First-principles data

## LaRu3B2 [P6/mmm]
DFT-r2SCAN results
cell volume per atom: 14 Å³ per atom
experiment: volume 13.63 Å³/atom (diffraction)

## amorphous SiO₂/largely crystalline HfO₂ with a mixed oxide layer of 75% Al and 25% La
r²SCAN with HSE06's opening results
remark: a learned potential made the glass
calculated slab band gap: 4.994 eV

## yttrium phosphide [Fm-3m, no. 225]
MS-B86bl results
cell volume per atom: 23 Å³ per atom
experiment: volume 22.69 Å³/atom (diffraction)

## Li₃AlBi₂ [Ibam, no. 72]
DFT-r2SCAN results
remark: without LO-TO splitting
ω_max(Γ): 370 cm^-1

## LuZnSn₂, (100) slab, about 8 Å thick
DFT-r2SCAN results
workfunction: 4.0 eV

## Sc₈Hf₂N₉ [R-3m, no. 166]
r²SCAN, for its lowest face results
specific surface energy: 1.41 J m-2
Φ: 3.04 eV

## Fm-3m Ni(110) on I41md NbP(001), fit 2
r²SCAN+rVV10 results
shortest interfacial contact distance: 2.41 Å

## Rb₂LaBiSe₄ [P2/m, no. 10]
r²SCAN+rVV10 results
splitting of the top two valence bands: 0.38 eV

## K₂LaCl₅ [Pnma, no. 62]
r²SCAN+rVV10 results
energy above hull (E_hull): 0.0 meV/atom
cohesive energy per atom: 4.20 eV per atom
ρ: 2.99 g/cm3
experiment: density 2.89 g/cm³ (Y2HfS5 type)

## BaLaIn [P4/nmm, no. 129]
DFT-r2SCAN results
N(EF): 0.80 per eV per atom

## SrCa₂Pd₇Pt₂ [R-3m, no. 166]
DFT-r2SCAN results
remark: metallic, and in good metals electrons carry most of the heat
Pugh's ratio B/G: 3.21
longitudinal elastic wave velocity (vl): 4.18 km s⁻¹
shear wave velocity: 1.96 km s⁻¹
average sound speed v_avg: 2.21 km s⁻¹
Debye temperature (ΘD): 248 K
lower limit of lattice thermal conductivity: 0.64 W/m-K

## K₂SrP₄O₁₂ [I-4, no. 82], O-site vacancy, site 8g at 0.19 0.75 0.34, in the growth that favours it most
r²SCAN with HSE06 band edges results
remark: further charges may be stable
energy of formation for net charge +2 with the electron chemical potential at the VBM: -3.88 eV
energy of formation for net charge +1 with the electron chemical potential at the VBM: -1.17 eV
energy of formation for net charge 0 with the electron chemical potential at the VBM: 1.11 eV

## Mn2Al3Si3O11(OH)3 [P21/m]
r²SCAN+U results
elastic stiffness c33: 282 GPa
elastic stiffness c44: 68.0 GPa
elastic stiffness c66: 93.0 GPa

## ZrHfMo [P3m1, no. 156]
DFT-PBEsol results
bulk resistivity × MFP, basal plane: 15.48 10⁻¹⁶ Ω m²
product of resistivity and electron mean free path along the c direction: 5.338 10⁻¹⁶ Ω m²
ν_VRH: 0.372
longitudinal sound velocity vl (polycrystalline): 4.230 km s⁻¹
aggregate shear-wave velocity VS: 1.908 km s⁻¹
θD from elastic constants: 240.0 K

## Ca2NiO3Cl [P4/nmm]
r²SCAN+U+rVV10 results
ρ: 3.87 g/cm3
E_compound − E_competing phases: 42 meV/atom
Fermi-level density of states: 0.14 per eV per atom

## (001)-oriented β-bismuth tantalate surface, O-terminated, with Bi, O, O, Ta and O beneath
DFT-r2SCAN results
surface energy σ: 0.9 J m-2

## Pm-3m K3AuO(110) on I4/mmm Ba2ZrS4(001)
r²SCAN+rVV10 with HSE06 band edges results
valence band offset ΔEv (positive if lower in Ba₂ZrS₄): -0.19 eV
conduction band offset ΔEc (positive if lower in Ba₂ZrS₄): -0.15 eV

## BaGaAsO [P6₃mc, no. 186]
r²SCAN + spin-orbit coupling results
σ/τ at zero doping and T = 600 K: 3.3e-05 ×10¹⁸ per Ω m s
σ/τ at zero doping and T = 900 K: 0.0038 ×10¹⁸ per Ω m s

## Ga₅PAsSb₃ [Imm2, no. 44]
PBE0 results
calculated energy gap: 1.5 eV

## Cu₂HgZrSe₂Te₂ [Fmm2, no. 42]
DFT-r2SCAN results
lowest ω_opt(Γ) (< 0 if imaginary): 25.19 cm^-1

## Hf₃Pd₂Pt [P2₁/m, no. 11]
DFT-r2SCAN results
Bader volume averaged over Hf sites: 14.0 Å^3
Bader volume averaged over Pd sites: 22.1 Å^3
Bader volume averaged over Pt sites: 25.1 Å^3

## NbMo₂C [Cmcm, no. 63], on the lattice of NbV2C
DFT-HSE06 results
calculated energy gap: 0.0 eV

## Fe₆CoAl [P4/mmm, no. 123]
DFT-r2SCAN results
N(EF): 0.39 per eV per atom

## MnB₁₂H₁₂ [C2/m, no. 12]
r²SCAN+rVV10 results
calculated energy gap: 3.5 eV

## Bi₃Te₂Se₂ [C2/m, no. 12]
r²SCAN+rVV10 results
bulk modulus B: 34 GPa

## K3TeCl [Pnma]
r²SCAN+rVV10 results
ρ: 2.44 g/cm3
E_compound − E_competing phases: 39 meV/atom
cohesive energy per atom: 2.92 eV per atom

## PbCd₂ZnSe₄ [Cm, no. 8]
B3LYP results
calculated minimum vertical band gap: 2.198 eV

## Pd₃BiSe [Imma, no. 74]
DFT-r2SCAN results
interband ε2 at 3 eV: 11
interband ε2 at 5 eV: 6.2

## La₃Ta₂N₆ [I4/mmm, no. 139]
DFT-r2SCAN results
TCR at 300 K: 0.42 % per K
electrical resistivity at 77 K: 5.7 μΩ cm
electrical resistivity ρ at 300 K of a 8 nm wire oriented along the most favourable of the three axes: 50 μΩ cm
current-weighted MFP at 300 K: 7.8 nm
Drude relaxation time at 300 K: 12 fs
electron thermal conductivity ke at 300 K (WF law): 14 W/m-K

## alpha-Al2O3 [R-3c], Ca on Al's site next to a vacancy of Al
DFT-HSE06 results
remark: Ca_Al–v_Al(-4) may not be converged; Ca_Al–v_Al can rearrange into a lower defect; v_Al can rearrange into a lower defect
binding energy (Ca_Al[-] + V_Al[3-] → (Ca_Al-V_Al)[4-], energy released on pairing): -0.78 eV

## silicon disulfide [P2₁/c, no. 14]
r²SCAN+rVV10 results
bulk modulus B: 16 GPa

## C₆H₈Cl₂N₂Pd [P2/c, no. 13], -1% biaxial strain in the (010) plane
r²SCAN+rVV10 results
directional harmonic mean hole mass ⟨1/mh*⟩⁻¹: 1.079 m_0